| Crystal | Symmetry | Case | Method | Remark | Result | experiment |
|---|---|---|---|---|---|---|
| 2H-molybdenum diselenide | - | molybdenum-site iron (Fe_Mo) | r2SCAN+rVV10 with HSE06 band edges | The perfect crystal gains by a distortion that a defect or a carrier set off in another calculation, so it is probably unstable at 0 K, and these numbers are for the undistorted form | no. of unpaired electrons for defect charge +1 1; no. of unpaired electrons for defect charge 0 2; no. of unpaired electrons for defect charge -1 3; no. of unpaired electrons for defect charge -2 4 | - |
| Na4RhPu3S8 | R-3m | - | r2SCAN shifted to the HSE06 gap | - | index of refraction at 589 nm for light polarized perpendicular to the c-axis 2.12; refractive index nc at 589 nm 2.42 | - |
| Ba2FeN2 | I4/mmm | - | r²SCAN | - | mass density 5.46 g/cm³; atomization energy per atom 4.18 eV/atom; DOS(EF) 0.446 per eV per atom | - |
| ordered Ni2Sb0.5As0.5 | No. 74 | - | r²SCAN | - | formation energy per atom -0.10 eV/atom | - |
| V2Fe3Ge2 | R3m | (10-11) surface, ending in half a plane of Ge over V, from the bulk band edges | r²SCAN | - | surface ionization potential 4.42 eV | - |
| amorphous Se77Ge13Si10 | - | - | HSE | a learned potential made the glass | theoretical electronic band gap ignoring tail states 2.460 eV | - |
| Co2LiO4 | No. 15 | - | r2SCAN+U | - | largest on-site spin moment (sphere-integrated) 1.02 μB; energy of the lowest competing magnetic order relative to the lowest altermagnetic order -2.8 meV per magnetic atom | - |
| Cd3SSe2 | No. 9 | hydrogen in an interstitial position (H_i), in the growth that favours it most | r2SCAN+rVV10 with HSE06 band edges | further charges may be stable | defect formation energy of the +1 charge state for EF at the valence band edge 0.45 eV; defect formation energy of the -1 charge state for EF at the valence band edge 3.77 eV | - |
| PdTeO4 | P21/c | - | r²SCAN | - | energy separation to the next valence band of the same spin 0.00 eV | - |
| Pu | Fddd | +2.4% biaxial strain in the (010) plane | GGA-PBEsol | - | volume 17.2 Å^3/atom | unstrained Pu (P21/m): volume = 20.04 Å³/atom (diffraction) |
| LaMgP2Pt2 | No. 164 | - | r²SCAN | - | volume 18.9 Å^3/atom | - |
| NbPdSe6Ta | No. 8 | on the lattice of TaNbPdS6 | r2SCAN+rVV10 | - | density of states within about 0.2 eV of the Fermi energy 0.171 states/eV per atom | - |
| Tl4PuS4 | C2/m | - | r2SCAN+rVV10 | - | magnetization M 0.44 μB/atom | - |
| BiSI (bismuth sulfoiodide) | No. 11 | - | r2SCAN+rVV10 | - | energy above the convex hull 33 meV/atom; atomization energy per atom 2.83 eV/atom; mass density 5.86 g/cm³; ΔEf with SOC -0.361 eV/atom | BiSI (Pnma): density = 6.87 g/cm³ (298 K, X-ray), formation enthalpy = -116.3 kJ/mol, or -0.4018 eV/atom (powder, 298 K, decomposition pressure measurements) |
| Pd12Sn3Te | No. 123 | - | r²SCAN | - | electric field gradient Vzz at Te 14.1 ×10²¹ V/m²; (Vxx − Vyy)/Vzz at the Te site 0.00 | - |
| Heusler Pd2SnZr | - | - | r²SCAN | - | bare conduction-electron plasma energy Ep 4.21 eV; ħω of the lowest plasmon 14.22 eV; opaque-surface solar absorptance α_sol 52 %; visible light transmittance of a 10 nm film 31 %; ⟨ε2^inter⟩ (800–2500 nm) 18 | - |